Simulation summary

With vdW-DF3-opt2, we obtain for Ca2IrAlP2 (space group Ibam) an average volume per atom of 18.2 Å^3/atom.
With PBEsol+DMFT at 600 K, paramagnetic, we obtain for SrLaRuO4 (space group I4mm) (double counting: following, kelvin: 600) an energy gap from paramagnetic DMFT of 0.0 eV, a mass enhancement m*/m from DFT+DMFT of 1.8, an electronic specific heat coefficient γ per formula unit from dynamical mean-field theory of 22.8 mJ/(mol K²), a maximum persistent local magnetic moment along one axis in the paramagnetic state (DMFT) of 0.5 μB and a largest equal-time local moment along one axis in DMFT of 1.36 μB.
Calculations on gold (Au) (space group No. 225) with PBE yield a bulk modulus B_0 of 146 GPa. When it is measured, the bulk modulus is 180 GPa (fcc).
With r²SCAN, we obtain for AlB5N6 (space group P31m) a calculated bandgap of 5.71 eV.
With PET-OMat-S (machine-learned potential), we obtain for beryllium tungstate (BeWO4) (space group No. 216) a Hill-averaged shear modulus G_H of 28.85 GPa, an aggregate Young's modulus Y (VRH) of 77.45 GPa, a Poisson's ratio from the Hill-averaged bulk and shear moduli of 0.342, an aggregate compressional wave velocity V_P of 5.922 km/s, a transverse elastic wave velocity in the polycrystal of 2.900 km/s and a θ_D from the mean sound velocity of 353.1 K.
Calculations on SnBaS2 (space group No. 14) with r2SCAN+rVV10 yield a formation energy from the elements of -1.49 eV/atom.
Calculations on zinc silicon nitride (ZnSiN2) (space group No. 166) (ε_biax = +1.6% in the (0001) plane, all other strains zero) with PBEsol yield a m_e* of 0.43 m0.
Calculations on silicon carbide (SiC) (space group No. 36) with HSE06 yield a calculated direct gap E_g^dir of 3.62 eV. In the lab, SiC (3C, F-43m) shows a smallest direct gap of 5.8 eV (X5v-X1c critical point transition, assigned with band calculation, reflectivity).
With HSE06, we obtain for Sr2CaMgSn2 (space group P-4m2) a calculated bandgap of 0.58 eV.
With VASP (PBEsol with hybrid band edges), we obtain for ZnO doped to 10^15 cm⁻³ with lithium, grown at 950 °C in 10^0 bar of hydrogen with the anion chemical potential a fraction 1 of the way from the anion-poor to the anion-rich limit, and subsequently annealed at 950 °C (remark: hydrogen from H2 or its compound with the anion, whichever gives it the lower chemical potential) a Fermi level at 300 K of 1.42 eV, a log10 of the compensating charge density in cm⁻³ of 15, a log10 dopant solubility [cm^-3] of 20.49 and a μ − μ_sat of -1.46 eV.
Calculations on WTiCN (space group No. 160) with PET-OMAD-S (machine-learned potential) yield a Hill-averaged shear modulus G_H of 167.6 GPa, an aggregate Young's modulus Y (VRH) of 422.1 GPa, an elastic tensor component C11 of 495.1 GPa, an elastic tensor component C12 of 171.8 GPa, an elastic tensor component C13 of 202.5 GPa and an elastic tensor component C33 of 481.2 GPa.
With PBE, we obtain for gadolinium oxyhydride (GdHO) (space group No. 216) a ρ of 7.40 g/cm^3, an E_hull (compound itself excluded from the hull) of -34 meV/atom and an atomisation energy per atom of 5.24 eV/atom.
With r²SCAN, we obtain for Li3Mg2Zr2B2 (space group P-6m2) a modulus of elasticity in shear of 28 GPa and an E-modulus of 70 GPa.
With r2SCAN+rVV10, we obtain for ZrMnN (space group No. 129) a largest site-resolved magnetic moment of 3.01 μB, a saturation magnetisation μ_0M_s of 0.00 T, an abs((N_↑ − N_↓)/(N_↑ + N_↓)) at E_F of 0.0 % and a magnetic energy difference ΔE = E_other − E_FM (lowest-energy other order) of -38.1 meV per magnetic atom.
Calculations on rock-salt titanium carbide (space group No. 225) with PBEsol (remark: without LO-TO splitting) yield a highest-frequency Γ mode without LO–TO splitting of 541 cm^-1.
Calculations on LiNaAs2Se4 (space group No. 7) with a fit to the RPA's screening (on r2SCAN's bands) yield an inverse screening radius of 1.16 Å⁻¹.
With r²SCAN, we obtain for SrCdNbN3 (space group Cc) a formation energy from the elements of -0.84 eV/atom.
Calculations on silver aluminum telluride (AgAlTe2) (space group No. 122) (+2.25% biaxial strain parallel to (001)) with PBE yield an average volume per atom of 31.9 Å^3/atom. Experimentally, unstrained AgAlTe2 (I-42d) has a volume of 29.31 Å³/atom (diffraction).
Calculations on TlIn3As4 (space group P3m1) with GFN1-xTB (tight binding) (remark: without LO-TO splitting) yield a highest-frequency Γ mode without LO–TO splitting of 235 cm^-1.
Calculations on W2TiScB6 (space group No. 38) with r²SCAN yield a bulk modulus B_0 of 284 GPa.
With at 0 K, r2SCAN, we obtain for NaGeNbO5 (space group Cc) a largest clamped electro-optic coefficient of 29.87 pm/V, a maximum clamped electro-optic figure of merit n³r of 245.1 pm/V and a highest ratio of constant-strain n³r to relative permittivity along the field of 10.58 pm/V.
Calculations on Al2GaInAs2Sb2 (space group No. 6) with HSE06 (remark: doubtful: the step to a band edge, which was taken from another method's bands, may not hold here) yield a calculated bandgap of 0.00 eV.
Calculations on AlIn2N3 (space group No. 164) with PBEsol (remark: without LO-TO splitting) yield a highest-frequency Γ mode without LO–TO splitting of 604 cm^-1.
With PBEsol+DMFT at 600 K with a fixed double counting, we obtain for NiFeP (space group No. 119) (double counting: fixed, kelvin: 600) a proportion of states on the magnetic ions at the poorer edge of the DMFT band gap, defined as 0 if the gap is absent or set by a broad band of 0.0 %.
With PBEsol, we obtain for HfTiGe2 (space group P4/mmm) an intrinsic resistivity at 300 K of 43.1 uOhm cm.
With PBEsol, we obtain for vacancy-ordered double perovskite cesium hexachlorotitanate (+1.6% biaxial strain parallel to (001)) a strain-induced change in total energy of 0.541 meV/atom and an average in-plane normal stress (+ tensile, − compressive) of 0.267 GPa.
With HSE06, we obtain for LuBiGeWO8 (space group I-4) a calculated direct gap E_g^dir of 3.83 eV, a calculated E_g^SOC of 3.36 eV, a ρ of 8.71 g/cm^3 and an E_hull (compound itself excluded from the hull) of 56 meV/atom.
Calculations on LuNiO3 (space group R3) with r2SCAN+U yield a magnetic moment of 0.20 μB/atom.
With HSE06, we obtain for HgYCsSe3 (space group No. 63) a calculated bandgap of 2.34 eV. Measurements on it find a band gap of 2.54 eV (single crystal, (001) face, single-crystal optical absorption).
Calculations on ScB3C (space group Cmmm) with r²SCAN yield a ρ of 3.01 g/cm^3, an atomisation energy per atom of 6.43 eV/atom and a total density of states (TDOS) at E_F of 0.21 per eV per atom.
Calculations on C15 Be2Ta with PBEsol yield a formation energy from the elements of -0.19 eV/atom.
Calculations on SnIn2Na2S6 (space group No. 122) with r2SCAN+rVV10 yield a ρ of 3.32 g/cm^3, an E_hull (compound itself excluded from the hull) of 80 meV/atom and an atomisation energy per atom of 3.56 eV/atom.